First-principles data

Within r2SCAN+rVV10, LiKTe (P4/nmm, no. 129) is found to have an isochoric molar heat capacity at 50 K of 29.4 J/(mol K), an isochoric molar heat capacity at 100 K of 49.8 J/(mol K), an isochoric molar heat capacity at 200 K of 65.7 J/(mol K), an isochoric molar heat capacity at 298 K of 70.2 J/(mol K), an isochoric molar heat capacity at 600 K of 73.5 J/(mol K) and an isochoric molar heat capacity at 1000 K of 74.4 J/(mol K).
V2Ti2C3 (C2/m, no. 12) was studied in r2SCAN, where its energy above hull (E_hull) equals 89 meV/atom, its atomisation energy per atom equals 6.66 eV per atom, its DOS at the Fermi level equals 0.36 per eV per atom, its Sommerfeld parameter γ from the bare DOS at EF equals 5.95 mJ/(mol K²) and its volumetric mass density equals 5.14 g/cm³.
Experimentally, Ba (P63/mmc) has a heat capacity of 26.4 J/(mol K) (II, 298 K). Experimentally, Ba (Im-3m) has a linear thermal expansion coefficient of 20.6 10⁻⁶/K (298 K, CRC Handbook value). Experimentally, Ba (bcc, Im-3m) has a linear thermal expansion coefficient of 19 10⁻⁶/K (293 K) and a Grüneisen parameter of 0.86. hcp Ba (P6_3/mmc, no. 194) (relaxed from Cmcm) was studied in PET-OMAD-S (machine-learned potential), where its softest optical mode frequency at q = 0 (negative if unstable) equals 26.25 cm⁻¹, its mean linear expansion coefficient α at room temperature equals 22.33 ppm/K, its linear thermal expansivity normal to the c-axis at room temperature equals 24.00 ppm/K, its CTE ∥ c at room temperature equals 19.00 ppm/K, its thermodynamic Grüneisen parameter γth at room temperature equals 0.627 and its Cp at room temperature equals 25.14 J/(mol K).
Ru5NiNb4 (C2/m, no. 12) was studied in r2SCAN, where its energy above hull (E_hull) equals 40 meV/atom, its atomisation energy per atom equals 6.44 eV per atom, its DOS at the Fermi level equals 0.52 per eV per atom, its Sommerfeld parameter γ from the bare DOS at EF equals 12.3 mJ/(mol K²) and its volumetric mass density equals 10.27 g/cm³.
Experimentally, GaAgTe2 (I-42d) has a linear thermal expansion coefficient of 4.2 10⁻⁶/K and a standard entropy of 186.8 J/(mol K) (298 K, EMF). Within r2SCAN, GaAgTe2 (P-4m2, no. 115) is found to have a softest optical mode frequency at q = 0 (negative if unstable) of 39.78 cm⁻¹, a mean linear expansion coefficient α at room temperature of 7.937 ppm/K, a thermodynamic Grüneisen parameter γth at room temperature of 0.841, a Cp at room temperature of 97.36 J/(mol K) and a standard entropy at 298.15 K of 179.60 J/(mol K).
Within r2SCAN, Ga4CuNi5 (P4/mmm, no. 123) is found to have an energy above hull (E_hull) of 49 meV/atom, an atomisation energy per atom of 4.15 eV per atom, a DOS at the Fermi level of 0.43 per eV per atom, a Sommerfeld parameter γ from the bare DOS at EF of 10.1 mJ/(mol K²) and a volumetric mass density of 9.03 g/cm³.
FeW (Cmmm, no. 65) was studied in PBEsol+DMFT, where its γ equals 7.370 mJ/(mol K²).
RuW5V6 (Immm, no. 71) was studied in r2SCAN, where its energy above hull (E_hull) equals 18 meV/atom, its atomisation energy per atom equals 6.34 eV per atom, its DOS at the Fermi level equals 0.49 per eV per atom, its Sommerfeld parameter γ from the bare DOS at EF equals 13.9 mJ/(mol K²), its volumetric mass density equals 12.9 g/cm³ and its formation energy with SOC equals -0.152 eV per atom.
NiSrSi3 (I4mm, no. 107) was studied in r2SCAN, where its energy above hull (E_hull) equals 15 meV/atom, its atomisation energy per atom equals 4.54 eV per atom, its DOS at the Fermi level equals 0.31 per eV per atom, its Sommerfeld parameter γ from the bare DOS at EF equals 3.60 mJ/(mol K²) and its volumetric mass density equals 4.50 g/cm³.
In the lab, Cr2AlC (Cr2AlC type, P63/mmc) shows a Sommerfeld coefficient of 17.148 mJ/(mol K²) (specific heat). In the lab, Cr2AlC (P63/mmc) shows a density of 5.24 g/cm³ (theoretical (X-ray) density). Within r2SCAN, Cr2AlC (R3m) is found to have an energy above hull (E_hull) of 18 meV/atom, an atomisation energy per atom of 4.66 eV per atom, a DOS at the Fermi level of 0.42 per eV per atom, a Sommerfeld parameter γ from the bare DOS at EF of 4.00 mJ/(mol K²) and a volumetric mass density of 5.28 g/cm³.
Within r2SCAN, Pt4Fe3Mo (Pmma, no. 51) is found to have an energy above hull (E_hull) of 48 meV/atom, an atomisation energy per atom of 5.59 eV per atom, a DOS at the Fermi level of 0.48 per eV per atom, a Sommerfeld parameter γ from the bare DOS at EF of 9.04 mJ/(mol K²), a volumetric mass density of 15.19 g/cm³ and a formation energy with SOC of -0.285 eV per atom.
CuGdRbTe3 (Cmcm, no. 63) was studied in r2SCAN+rVV10, where its energy above hull (E_hull) equals 52 meV/atom, its atomisation energy per atom equals 3.86 eV per atom, its DOS at the Fermi level equals 0.66 per eV per atom, its Sommerfeld parameter γ from the bare DOS at EF equals 9.30 mJ/(mol K²), its volumetric mass density equals 5.83 g/cm³ and its formation energy with SOC equals -1.068 eV per atom.
Within r2SCAN, Mg2AuSn (P4/mmm) is found to have an energy above hull (E_hull) of 86 meV/atom, an atomisation energy per atom of 2.87 eV per atom, a DOS at the Fermi level of 0.32 per eV per atom, a Sommerfeld parameter γ from the bare DOS at EF of 2.96 mJ/(mol K²), a volumetric mass density of 7.34 g/cm³ and a formation energy with SOC of -0.350 eV per atom.
Al2PtCa (R3m, no. 160) was studied in r2SCAN, where its energy above hull (E_hull) equals 78 meV/atom, its atomisation energy per atom equals 4.59 eV per atom, its DOS at the Fermi level equals 0.39 per eV per atom, its Sommerfeld parameter γ from the bare DOS at EF equals 3.68 mJ/(mol K²), its volumetric mass density equals 5.60 g/cm³ and its formation energy with SOC equals -0.848 eV per atom.
BaRhSb2 (Cmcm) was studied in r2SCAN+rVV10, where its energy above hull (E_hull) equals 0.0 meV/atom, its atomisation energy per atom equals 4.30 eV per atom, its DOS at the Fermi level equals 0.43 per eV per atom, its Sommerfeld parameter γ from the bare DOS at EF equals 4.08 mJ/(mol K²), its volumetric mass density equals 7.44 g/cm³ and its formation energy with SOC equals -0.892 eV per atom.
CrAlZr6O2 (Amm2, no. 38) (under an applied pressure of 8 GPa) was studied in PBEsol+DMFT, where its γ equals 17.47 mJ/(mol K²).
SnGa6Mg2 (Imm2, no. 44) was studied in r2SCAN, where its energy above hull (E_hull) equals 82 meV/atom, its atomisation energy per atom equals 2.66 eV per atom, its DOS at the Fermi level equals 0.32 per eV per atom, its Sommerfeld parameter γ from the bare DOS at EF equals 6.84 mJ/(mol K²), its volumetric mass density equals 5.41 g/cm³ and its formation energy with SOC equals -0.024 eV per atom.
Ni2SSe2 (R-3m, no. 166) (under an applied pressure of 6 GPa) was studied in PBEsol+DMFT, where its γ equals 8.155 mJ/(mol K²).
Within PBEsol+DMFT, Cu4RuTa (F-43m, no. 216) is found to have a γ of 9.474 mJ/(mol K²).
Chevrel-phase Mo6NaSe8 was studied in r2SCAN, where its energy above hull (E_hull) equals 20 meV/atom, its atomisation energy per atom equals 4.38 eV per atom, its DOS at the Fermi level equals 0.58 per eV per atom, its Sommerfeld parameter γ from the bare DOS at EF equals 20.7 mJ/(mol K²) and its volumetric mass density equals 6.36 g/cm³.
Ni2YAsN (Cmcm, no. 63) was studied in r2SCAN, where its energy above hull (E_hull) equals 50 meV/atom, its atomisation energy per atom equals 5.10 eV per atom, its DOS at the Fermi level equals 0.59 per eV per atom, its Sommerfeld parameter γ from the bare DOS at EF equals 6.95 mJ/(mol K²) and its volumetric mass density equals 7.29 g/cm³.
Within r2SCAN, AlZn2BaSi (I4mm, no. 107) is found to have an energy above hull (E_hull) of 43 meV/atom, an atomisation energy per atom of 2.95 eV per atom, a DOS at the Fermi level of 0.32 per eV per atom, a Sommerfeld parameter γ from the bare DOS at EF of 3.75 mJ/(mol K²) and a volumetric mass density of 5.00 g/cm³.
InCo4Ti (F-43m, no. 216) was studied in r2SCAN, where its energy above hull (E_hull) equals 61 meV/atom, its atomisation energy per atom equals 4.45 eV per atom, its DOS at the Fermi level equals 1.35 per eV per atom, its Sommerfeld parameter γ from the bare DOS at EF equals 19.14 mJ/(mol K²) and its volumetric mass density equals 8.36 g/cm³.
Within r2SCAN, AuSb2Se (C2/m, no. 12) is found to have an energy above hull (E_hull) of 110 meV/atom, an atomisation energy per atom of 2.80 eV per atom, a DOS at the Fermi level of 0.50 per eV per atom, a Sommerfeld parameter γ from the bare DOS at EF of 4.76 mJ/(mol K²), a volumetric mass density of 8.84 g/cm³ and a formation energy with SOC of -0.054 eV per atom.
Within PBEsol+DMFT, Cu3NiCo4 (R-3m, no. 166) is found to have a γ of 154.56 mJ/(mol K²).
Within r2SCAN, pyrochlore Ir2In2O7 is found to have an energy above hull (E_hull) of 42 meV/atom, an atomisation energy per atom of 4.86 eV per atom, a DOS at the Fermi level of 0.37 per eV per atom, a Sommerfeld parameter γ from the bare DOS at EF of 9.6 mJ/(mol K²), a volumetric mass density of 9.62 g/cm³ and a formation energy with SOC of -1.333 eV per atom.
Pt3Mo (Pmmn, no. 59) was studied in PBEsol+DMFT, where its γ equals 8.508 mJ/(mol K²).
Within r2SCAN+U, GeVO4 (I-4, no. 82) is found to have a phonon entropy at 50 K of 15.6 J/(mol K), a phonon entropy at 100 K of 39.6 J/(mol K), a phonon entropy at 200 K of 85.2 J/(mol K), a phonon entropy at 298 K of 123.6 J/(mol K), a phonon entropy at 600 K of 209.4 J/(mol K) and a phonon entropy at 1000 K of 280.8 J/(mol K).
Within r2SCAN, InTiHf2C (P4/mmm, no. 123) is found to have an energy above hull (E_hull) of 71 meV/atom, an atomisation energy per atom of 6.07 eV per atom, a DOS at the Fermi level of 0.57 per eV per atom, a Sommerfeld parameter γ from the bare DOS at EF of 6.75 mJ/(mol K²), a volumetric mass density of 10.23 g/cm³ and a formation energy with SOC of -0.589 eV per atom.
In5NiCo4 (P4/mmm, no. 123) was studied in PBEsol+DMFT, where its γ equals 34.00 mJ/(mol K²).
IrCoV (P2_1/m, no. 11) (double counting: fixed, bands: pbesol, kelvin: 600) was studied in PBEsol+DMFT at 600 K with a fixed double counting, where its magnetic-ion share of the DMFT DOS at the gap edge where that share is smaller (0 if gapless or if a wide band sets the gap) equals 0.00 % and its electronic heat capacity coefficient by DMFT equals 15.12 mJ/(mol K²).
Within PBEsol+DMFT, NbMoIr2Co4 (Amm2) is found to have a γ of 24.720 mJ/(mol K²).